According to PET-MAD, anharmonic (SCPH), at 300 K, on a structure that the potential relaxed and DFT didn't, KB2F7 (space group Pca21) (temperature: 300) has a volume at 300 K from SCPH with a machine-learned potential of 14.26 Å³ per atom.
At the PET-OMAD, anharmonic (SCPH), at 300 K (on a structure that the potential relaxed and DFT didn't) level, K2CsPO4 (space group I-42m) (temperature: 300) shows a volume at 300 K from SCPH with a machine-learned potential of 18.94 Å³ per atom.
At the PET-OMAD, anharmonic (SCPH), at 300 K (on a structure that the potential relaxed and DFT didn't) level, TlCd4P3 (space group P4/mmm) (temperature: 300) shows a volume at 300 K from SCPH with a machine-learned potential of 23.59 Å³ per atom.
According to PET-MAD, anharmonic (SCPH), at 300 K, on a structure that the potential relaxed and DFT didn't, LiBF4 (space group I-4) (temperature: 300) has a volume at 300 K from SCPH with a machine-learned potential of 15.24 Å³ per atom. When LiBF4 (P3121) is measured, the volume is 12.67 Å³/atom (200 K, diffraction).
According to PET-OMat, anharmonic (SCPH), at 300 K, on a structure that the potential relaxed and DFT didn't, HfSr3P3H (space group Pm-3m) (temperature: 300) has a volume at 300 K from SCPH with a machine-learned potential of 24.78 Å³ per atom.